triclinic CsH4LiN2O6S2 (space group P-1), hole transport
functional: HSE06 + SOC
remark: The holes are so heavy that they may hop rather than move in bands, which the calculation assumes
S (600 K, doping 1e+18 cm⁻³): 770 uV/K
S (600 K, doping 1e+19 cm⁻³): 572 uV/K
S (600 K, doping 1e+20 cm⁻³): 373 uV/K
S (600 K, doping 1e+21 cm⁻³): 175 uV/K

monoclinic Li2Co(CO3)2·4H2O (space group C2/c)
functional: r2SCAN+U+rVV10
H–O nearest-neighbor distance: 0.98 Å
C–O nearest-neighbor distance: 1.27 Å
Li–O nearest-neighbor distance: 2.02 Å
Co–O nearest-neighbor distance: 2.06 Å

ZrSiO4 (space group I41/amd), Be substituting for Si, 1 in 8
functional: HSE
calculated largest spacing between adjacent energy levels near the Fermi level: 4.736 eV
net spin magnetisation per cell: 2 μ_B
max. atomic spin moment ms: 0.382 μ_B
experimental value: undoped ZrSiO4 (I41/amd): band gap = 7.1 eV (estimate from synchrotron-excited luminescence spectra)

monoclinic Ge2MgO6Sr (space group C2/c), 600 K
functional: r²SCAN
lattice heat conductivity: 2.8 W m-1 K-1
isotopically pure lattice thermal conductivity: 2.8 W m-1 K-1
phonon thermal conductivity for a grain size of 100 nm: 2.3 W m-1 K-1
lattice thermal diffusivity: 0.94 mm²/s
volumetric heat capacity at constant volume: 3.02 MJ/(m³ K)
heat-capacity-weighted mean anharmonic linewidth relative to frequency (%): 3.7

rhombohedral Ca3I8Mn (space group R-3m)
functional: r2SCAN+U+rVV10
electron band mass: 0.64 m_e

cubic MgO12Rh3Sr4 (space group Im-3m)
functional: r²SCAN
Rh–O nearest-neighbor distance: 1.91 Å
Mg–O nearest-neighbor distance: 2.02 Å
Sr–O nearest-neighbor distance: 2.78 Å

tetragonal Ag2CsO4V (space group I-42m)
functional: HSE
calculated direct band gap: 3.14 eV
calculated SOC-corrected band gap: 3.01 eV

monoclinic O7Si2Ti2 (space group C2/m), (110) slab
functional: the study of adsorption in HSE06 (starting from r2SCAN's structures)
HSE06 adsorption energy of H2O: -0.90 eV
H2O adsorption energy minus NH3 adsorption energy with the HSE06 hybrid functional: 0.15 eV

P2/c GdTaO4(001) on Fd-3m Si(110)
functional: r2SCAN+rVV10
work of separation W_sep: 1.21 J m⁻²
shortest film–substrate distance: 1.69 Å
interface dipole (ID): -0.55 eV

Mg3Cu2Al (space group Fd-3m)
functional: r²SCAN
shear modulus: 49.8 GPa
Young's modulus of elasticity: 122 GPa
lateral contraction ratio ν: 0.22
mass density: 3.80 g/cm³
modulus of hydrostatic compression: 73.0 GPa
A^U: 0.15

tetragonal AsBaCdF (space group P4/nmm), hole transport
functional: HSE06 + SOC
peak thermoelectric power factor per relaxation time at room temperature: 8.3 ×10¹⁰ W/(m K² s)
peak thermoelectric power factor per relaxation time at 600 K: 25 ×10¹⁰ W/(m K² s)
peak thermoelectric power factor per relaxation time at 900 K: 42 ×10¹⁰ W/(m K² s)

Mg(0001) on MgB-ended MgB2(10−14) (aluminium diboride structure)
functional: r2SCAN+rVV10
work of separation W_sep: 1.85 J m⁻²
W_adh (upper limit 2 × metal surface energy): 1.33 J m⁻²
wetting angle: 0 degrees
interfacial spacing d: 1.66 Å

half-Heusler BiHfIr
functional: HSE
calculated direct band gap: 0.06 eV
calculated SOC-corrected band gap: 0.00 eV

triclinic Fe2O24P6TiV3 (space group P1)
functional: r2SCAN+U
formation energy relative to the convex hull: 18 meV per atom
mass density: 3.36 g/cm³

Ga0.5625In0.4375P/In0.5625Ga0.4375As0.125P0.875 on a (001) GaAs substrate
functional: HSE06 + SOC
conduction-band edge of In0.5625Ga0.4375As0.125P0.875 above that of Ga0.5625In0.4375P: -0.143 eV
valence-band edge of Ga0.5625In0.4375P above that of In0.5625Ga0.4375As0.125P0.875: -0.137 eV
calculated band gap of Ga0.5625In0.4375P: 1.955 eV
calculated band gap of In0.5625Ga0.4375As0.125P0.875: 1.674 eV

BeAg2SnS4 (space group I-42m)
functional: MS2
remark: doubtful: it includes the strain energy of another functional's geometry
E_form: -0.42 eV/atom